Simulation summary

Formula & Space group & System & measured & Functional & Remark & Result \\
\hline
Ca5(BO3)3F & Cm & Be on B's site, site 4b at 0.42 0.3 0.05 & - & r²SCAN with HSE06 band edges & - & transition level above valence band (0/-1) 1.30 eV; transition level below conduction band (0/-1) 4.74 eV \\
tetragonal Mg3ZrZn4 & P4/mmm & - & - & r2SCAN & - & energy of formation -0.17 eV/atom \\
rhombohedral BaBeO2 (10-11) surface & R-3c & - & - & r2SCAN & - & surface energy 0.67 J/m2 \\
Hf5RhRu4 & P4/mmm & +2% biaxial strain in the (001) plane & - & r2SCAN & - & lattice constant a 3.302 Å; lattice constant c 15.88 Å; density 13.43 g/cm³; mean distance to the nearest neighbour 2.815 Å; shortest distance from Rh to its first shell of neighbours 2.824 Å; longest distance from Rh to its first shell of neighbours 2.824 Å \\
monoclinic Rb6UMo4O18 & C2/c & - & - & r2SCAN & - & energy above hull 0.0 meV/atom; cohesive energy 5.30 eV/atom; density 4.27 g/cm³; formation energy with spin-orbit coupling -2.425 eV/atom \\
BaFeZnAs2 & P4/nmm & double counting: fixed, bands: r2scan, kelvin: 600 & - & r²SCAN+DMFT at 600 K with a fixed double counting, paramagnetic & - & paramagnet's gap by DMFT 0.0 eV; paramagnet's largest lasting local moment along one axis by DMFT 1.25 μB; largest instantaneous local moment along one axis by DMFT 2.21 μB \\
rhombohedral KAmSe2 & R-3m & - & - & r²SCAN+rVV10 & - & magnetisation 0.58 T; spin polarisation at Fermi level 100 % \\
triclinic PtSCl2 & P-1 & +1.2% (100) biaxial strain & - & HSE06 & - & calculated band gap 2.81 eV \\
triclinic BiCuMo2O8 & P1 & - & - & r2SCAN & - & largest longitudinal e 1.40 C/m²; largest longitudinal d 25.4 pC/N; largest shear d 32.5 pC/N; size of hydrostatic d 11.6 pC/N; largest longitudinal g 41.4 mV m/N; largest clamped film e31f 1.64 C/m² \\
In (101) bonded to MoN (10−11) & - & - & - & r²SCAN+rVV10 & - & work of separation 2.13 J/m²; work of adhesion (at most twice the metal's surface energy) 1.03 J/m²; contact angle 0 degrees; spacing 2.15 Å \\
amorphous Zn67W20Ge13 oxide & - & - & - & r²SCAN+rVV10 & a learned potential made the glass & electronic dielectric constant 3.81; static dielectric constant 14.0 \\
tetragonal ordered Cd0.5Zn0.5Se & P-4m2 & hydrogen interstitial & - & DD-RSH-CAM & - & transition level above valence band (+1/-1) 1.96 eV; transition level below conduction band (+1/-1) 0.42 eV \\
hexagonal MgHCl & P63/mmc & +0.75% (11-20) biaxial strain & - & PBEsol & - & hole mass (harmonic mean over directions) 0.784 m_e; energy relative to the unstrained cell 0.181 meV/atom; mean in-plane stress, positive in tension 0.377 GPa \\
TlLuSe2 & R-3m & - & - & r²SCAN+rVV10 & - & energy above hull 0.0 meV/atom; cohesive energy 4.63 eV/atom; density 8.14 g/cm³; formation energy with spin-orbit coupling -1.501 eV/atom \\
monoclinic Ba2SiSe4 & P21/m & - & - & an estimate of Ce³⁺'s light (PBEsol ΔSCF and a learned potential's force constants) & - & estimated Stokes shift of Ce³⁺ 0.32 eV \\
PbSnTe2 & P4/mmm & (001) surface, ending in SnTe over PbTe, from the bulk band edges & - & r²SCAN+rVV10 & - & surface ionization energy 4.12 eV \\
monoclinic Sr4Mg4SnPb3 & Pm & fixed Sr4Mg4Ga3Sn cell & - & PBEsol & - & density of states within about 0.4 eV of the Fermi level 0.190 states/eV per atom \\
Sr3Ta6Si4O26 & P-62m & - & - & r2SCAN & - & shear modulus 77 GPa; Young's modulus 182 GPa \\
monoclinic Sr2RhSnO6 & P21/c & - & - & r2SCAN & - & mean Bader basin volume (Sr) 15.6 Å³; mean Bader basin volume (Rh) 10.8 Å³; mean Bader basin volume (Sn) 9.5 Å³; mean Bader basin volume (O) 12.6 Å³ \\
Hf6TaSn & Pm-3 & - & - & r2SCAN & - & states at Fermi level with spin-orbit coupling 1.20 per eV per atom \\
tetragonal FeAu2Sb & I4/mmm & - & - & SevenNet-l3i5 (machine-learned potential) & not the ground state; doubtful: it relaxed to a cell whose proportions differ from the given one's by over 8% & lowest optical phonon at the zone centre (negative if imaginary) 23.58 cm⁻¹ \\
zinc-blende ZnS & F-43m & - & electronic permittivity 5.2 (sphalerite), refractive index 2.368 (β, cubic, single crystal, at 589 nm); ZnS (wurtzite, P63mc): size of the birefringence 0.004 (single crystal, at 1400 nm) & r²SCAN+D4 & - & mean electronic relative permittivity 5.432; long-wavelength refractive index (mean over directions) 2.331; birefringence (extraordinary less ordinary index) 0.000 \\
triclinic C24H24N10O8Zn & P-1 & - & - & r²SCAN+rVV10 shifted to the HSE06 gap & - & calculated onset above band gap 0.18 eV; onset of direct absorption at 10 per μm 3.46 eV; direct absorption at 589 nm 0.00 per μm; efficiency of an ideal solar cell 0.5 μm thick by direct absorption 1.8 % \\
tetragonal CaRu2Ge2 & I4/mmm & dilute solid solution of antimony & - & r2SCAN & it replaces Ge; with a chemical potential of -1.0 eV for the replaced atom & heat of solution from its element -0.62 eV \\
trigonal KIn2Sn3 & P-3m1 & - & - & r²SCAN+rVV10 & - & net moment 0.00 μB/atom \\
Fm-3m Au(100) on Cmc21 Y3GaO6(110) & - & - & - & r²SCAN+rVV10 with HSE06 band edges & this method failed a lab check: a barrier's change between two metals on one substrate & electron barrier 2.85 eV; hole barrier 2.58 eV \\
monoclinic Na3GaB4O9 & P21/m & - & - & r2SCAN & - & electronic permittivity 2.48; ionic permittivity 3.41; refractive index 1.57; birefringence 0.066; reflectance below the gap 0.050; electronic polarisability 14.3 Å³ per formula unit \\
trigonal YH2Br & P-3m1 & - & - & r²SCAN+rVV10 & - & mean electron mass 0.95 m_e \\
orthorhombic MgCd3Se2Te2 & Cmm2 & - & - & PBEsol & - & energy of formation -0.60 eV/atom \\
tetragonal Pd7AgGa2 & I4/mmm & - & - & r2SCAN & - & mean Bader charge (Pd) -0.22 e; mean Bader charge (Ag) 0.15 e; mean Bader charge (Ga) 0.68 e \\
ilmenite-type ZnTiO3 & - & +1% (0001) biaxial strain & - & rigid-ion Morse (force field) & - & volume 10.5 Å³/atom \\
α-PtO2 & P-3m1 & - & - & r²SCAN+SOC & - & undoped conductivity over relaxation time (a, 900 K) 0.0010 ×10¹⁸ per Ω m s; undoped conductivity over relaxation time (c, 900 K) 0.00052 ×10¹⁸ per Ω m s \\